Simulation summary

r²SCAN+rVV10 run on Ag₂BeSnSe₄ (I-42m), at T = 300 K finished: κL along a = 1.0 W/m-K, LTC along the b-axis = 1.0 W/m-K, lattice thermal conductivity along the c axis = 0.66 W/m-K
a hybrid's calculation of manganese's light (HSE06 ΔSCF on r²SCAN+U's structure, scaled to measurement) run on Sr2MgTeO6 (I4/m), ion: Mn2+ finished: Mn²⁺ emission energy = 1.97 eV
r2SCAN run on ScMg₄Au₅ (P4/mmm) finished: shear modulus μ = 37.3 GPa, modulus of elasticity in tension = 98.8 GPa, transverse contraction ratio = 0.33, density ρ = 10.5 g/cm3, bulk modulus −V(∂P/∂V) = 94.2 GPa, universal elastic anisotropy (AU) = 1.2
TPSS run on V₂W₂CN (I-4m2) (remark: doubtful: it includes the strain energy of another functional's geometry) finished: formation energy per atom = -0.38 eV per atom
r2SCAN run on Zr₃Pd₄Bi₄ (I-42m) finished: energy separation between the two highest valence bands = 0.00 eV
r²SCAN+rVV10 run on LuCl₃ (C2/m) finished: Vzz(Lu) = 2.51 ×10²¹ V/m², asymmetry parameter of the electric field gradient at Lu = 0.21, unsigned quadrupole coupling constant (QCC) of Lu = 212 MHz, highest Lu NQR frequency = 45.2 MHz
r2SCAN run on Ca₃Pb(CO₃)₄ (R32) finished: Vzz(Ca) = -1.28 ×10²¹ V/m², asymmetry parameter of the electric field gradient at Ca = 0.14, unsigned quadrupole coupling constant (QCC) of Ca = 1.26 MHz, highest Ca NQR frequency = 0.270 MHz, Vzz(Pb) = -7.84 ×10²¹ V/m², asymmetry parameter of the electric field gradient at Pb = 0.00
r2SCAN run on Cu₂Au₂Ga (C2/c) finished: bare intraband plasma frequency ħω_p = 6.67 eV, smallest principal value of unscreened ħω_p = 6.12 eV, ħω of the lowest plasmon = 12.58 eV, quasi-static Q_LSPR (−ε1/ε2) at 633 nm = 1.5, solar absorptivity of the opaque material = 25 %, luminous transmittance T_lum for a 10 nm thin film = 35 %
DD-PBE0 run on NaAlAsH (P6₃mc), +2% [11-20] uniaxial strain finished: calculated band gap Eg = 2.79 eV
r²SCAN+rVV10 run on Cs₄IO₅ (I4) finished: electron effective mass mn* (density of states) = 0.67 m₀, effective DOS Nc (T = 300 K) = 1.4e+19 cm^-3, energy separation to the next conduction band of the same spin = 3.03 eV, exchange splitting between the conduction band minima of the two spin channels = 2.16 eV, hole effective mass mh* = 9.8 m₀, mdh* = 8.8 m₀
r²SCAN+U run on ZnNiVO₄ (C222₁) finished: effective electron mass in the a direction = 49 m₀
r2SCAN run on Ti₂FeCoSi (P1) (remark: the magnetic order is undecided) finished: net magnetization = 0.42 Bohr magnetons per atom